First-principles data

Task: estimate the HSE06 result for Ga6GeTe10 (space group C2).
Answer: calculated band gap 1.43 eV

Q: What does r²SCAN give for C1 La1 Mo2 Si2 (space group P4/mmm)?
A: The calculated band gap is 0.00 eV.

Q: What does HSE06 give for Mo1 O3 Y1 (space group Pnma)?
A: The calculated band gap is 2.86 eV.

Q: What does HSE06 give for In1 Mn1 Se3 Y1 (space group P2_1/m)?
A: The calculated band gap is 1.66 eV.

Q: What does TASK give for Ga7AlTeSe7 (space group P3m1) (at 4 GPa)?
A: The calculated band gap is 1.30 eV.

Task: estimate the r2SCAN+U+rVV10 result for Cl6 K1 Rb2 Ti1 (space group Immm).
Answer: calculated band gap 1.64 eV

Task: estimate the HSE06 result for K4CoO4 (space group P42/nmc).
Answer: calculated band gap 3.36 eV

Task: estimate the r²SCAN result for SrHN (space group Cmcm).
Answer: calculated band gap 1.67 eV

Task: estimate the r2SCAN+rVV10 result for B1 Te2 Y5 (space group Pbam).
Answer: calculated band gap 0.00 eV

Q: What does HSE06+D3(BJ) give for 1T-hafnium disulfide (at a pressure of 3 GPa)?
A: The calculated band gap is 1.46 eV.
As measured, HfS2 (P-3m1) at ambient pressure has a band gap of 1.9 eV.

Task: estimate the rVV10 result for Ag2 Br6 Th1 (space group P-31m).
Answer: calculated band gap 2.44 eV

Task: estimate the HSE06 result for As2 Mg1 Sr2 (space group Cmc2_1).
Answer: calculated band gap 1.84 eV

Task: estimate the HSE06 result for Cr1 Na2 Pa2 Se6 (space group P-1).
Answer: calculated band gap 1.97 eV

Task: estimate the r2SCAN+U+rVV10 result for CsBiMnCl6 (space group P312).
Answer: calculated band gap 4.08 eV

Task: estimate the HSE06 result for Co2 K2 O6 Pd1 (space group C2/m).
Answer: calculated band gap 3.49 eV

Q: What does GW (G0W0 from HSE06) give for Zn2In2O5 (space group R3m)?
A: The calculated band gap is 3.21 eV.
In experiments on Zn2In2O5 (phase not stated), the band gap is 2.9 eV (3.6e+20 carriers per cm³).

Q: What does HSE06 give for RbSrVSe4 (space group P21/m)?
A: The calculated band gap is 1.86 eV.

Task: estimate the r²SCAN result for C1 Ge1 Hf3 N1 (space group P-3m1).
Answer: calculated band gap 0.00 eV

Task: estimate the HSE06 result for Mg1 Ni1 Rh1 Sb1 (space group F-43m).
Answer: calculated band gap 0.00 eV

Q: What does DD-RSH-CAM with spin-orbit coupling give for NaInTe2 (space group I4/mcm) (on the r2SCAN+rVV10 structure)?
A: The calculated band gap is 1.49 eV.

Task: estimate the HSE06 result for Bi1 La2 S6 Tl3 (space group C2/m).
Answer: calculated band gap 1.85 eV

Task: estimate the r²SCAN result for Co4 Fe3 Mn5 Si2 Sn2 (space group I-42m).
Answer: calculated band gap 0.00 eV

Q: What does r²SCAN give for As1 Ir2 La2 O2 P1 (space group P4mm)?
A: The calculated band gap is 0.00 eV.

Q: What does HSE12s give for a sheet of MgB2F8 (space group C2/m) (1 layer)?
A: The calculated band gap is 11.31 eV.

Task: estimate the HSEsol result for AgCuS (silver copper sulfide) (space group Cmcm).
Answer: calculated band gap 1.14 eV
Experiment gives AgCuS (room-temperature orthorhombic (beta), Cmc21) a band gap of 1.25 eV (powder, 300 K, diffuse reflectance).

Task: estimate the r²SCAN result for Ca2 Ge3 La3 (space group P6_3/mcm).
Answer: calculated band gap 0.00 eV

Task: estimate the PBE0 result for half-Heusler TiCoSb (space group F-43m).
Answer: calculated band gap 2.13 eV

Q: What does HSE06 give for BiGaTeO6 (space group P312)?
A: The calculated band gap is 3.63 eV.
When it is measured, the band gap is 3.49 eV (298 K, UV-vis diffuse reflectance).

Task: estimate the HISS result for a (100) slab of Be1 Cd1 Se2 (space group Pmn2_1) (9.7 Å slab).
Answer: calculated band gap 3.39 eV

Task: estimate the LDA result for the (100) surface of Cd4HgS3Se2 (space group Imm2) (8.4 Å film).
Answer: calculated band gap 1.39 eV

Task: estimate the HSEsol result for Ru3 Si2 Ta1 (space group P4/mmm).
Answer: calculated band gap 0.00 eV

Task: estimate the HSE06 result for Ba2H3At (space group P-3m1).
Answer: calculated band gap 3.09 eV